Values from experiment

According to lab measurements, Fe3Sn (P63/mmc, Z = 2, powder, X-ray diffraction) has a volume of the unit cell of 112.5 Å³.
According to lab measurements, AsPd3 (I-4, 32 atoms per cell, X-ray diffraction) has a volume of the unit cell of 479.7 Å³.